Q: What does r²SCAN+U, scaled to measurement give for CaSnF6 in R-3?
A: The energy of Mn²⁺'s emission from r2SCAN+U is 2.28 eV.

Task: estimate the r²SCAN+rVV10 result for C1 F1 N5 O3 S5 in P-1, triclinic.
Answer: electrons per atom (filled shells, O 2p) 4.7, band centre from the valence band top (filled shells, O 2p) -3.44 eV, electrons per atom (filled shells, F 2p) 5.4 and band centre from the valence band top (filled shells, F 2p) -5.77 eV

Task: estimate the r²SCAN result for the Mo-Ni-Ru compound MoNiRu in P2_1/m, monoclinic.
Answer: elastic constant (C46) 2.1 GPa

Q: What does r²SCAN give for La2Ag4InGa3 in P-4m2?
A: The formation energy is -0.41 eV/atom.

Task: estimate the HSE result for the sodium bismuth manganese chloride NaBiMnCl6 in P-31c, trigonal.
Answer: calculated least direct gap 4.70 eV and calculated band gap with spin-orbit coupling 3.79 eV

Task: estimate the HSE result for the iron protactinium technetium oxide FePaTcO6 in P-31c, trigonal.
Answer: calculated least direct gap 2.40 eV

Task: estimate the WC result for ordered In0.5Al0.25Ga0.25Se in P1, triclinic.
Answer: electron effective mass 0.17 m_e

Task: estimate the r²SCAN+rVV10 result for W(110) on a MgAl2O4(001) substrate (remark: this method failed a lab check: a work of adhesion's change between two substrates).
Answer: work of separation 1.02 J/m², work of adhesion (at most twice the metal's surface energy) 1.02 J/m² and contact angle 138 degrees

Task: estimate the HSE06+D3 result for the Rh-Ga compound RhGa3 in P4_2/mnm, tetragonal.
Answer: formation energy -0.57 eV/atom
When it is measured, the formation enthalpy is -179.6 kJ/mol, or -0.4654 eV/atom (powder, high-temperature direct synthesis calorimetry).

Task: estimate the r²SCAN+rVV10 with HSE06 band edges result for the Pm-3m AuZn(100)/Fm-3m YN(100) interface (remark: this method failed a lab check: a barrier's change between two metals on one substrate).
Answer: electron barrier -0.30 eV and hole barrier 1.36 eV

Task: estimate the GGA-PBEsol result for the Y-Cu-Zn compound YCu4Zn2 in I4/mmm, tetragonal (under biaxial strain of +2.25% in the (001) plane, other dimensions fixed).
Answer: density of states within about 0.2 eV of the Fermi level 0.467 states/eV per atom and mean in-plane stress, positive in tension 5.603 GPa

Task: estimate the rev-vdW-DF2 result for the calcium bismuth oxide Ca11Bi2O11 in I4/mmm, tetragonal.
Answer: formation energy -2.87 eV/atom

Q: What does r²SCAN give for a (0001)-oriented surface of Hf-Cu-Ga compound HfCuGa in P6_3/mmc, hexagonal (outermost layer CuGa, subsurface Hf)?
A: The work function is 4.74 eV.

Q: What does r²SCAN give for the (103) surface of Pt3AgZn2 in P4/mmm (ending in Pt over PtAgZn2)?
A: The surface energy is 1.42 J/m2.

Task: estimate the r²SCAN+rVV10 result for a (110)-oriented surface of K-Au-Bi compound K2AuBi in Cmcm, orthorhombic (outermost layer K, subsurface Bi, from the bulk band edges).
Answer: surface ionization energy 2.88 eV

Q: What does r²SCAN+U give for K2NaFeO3 in Cmme?
A: The mean Bader charge (K) is 0.81 e, the mean Bader charge (Na) is 0.85 e, the mean Bader charge (Fe) is 1.70 e and the mean Bader charge (O) is -1.39 e.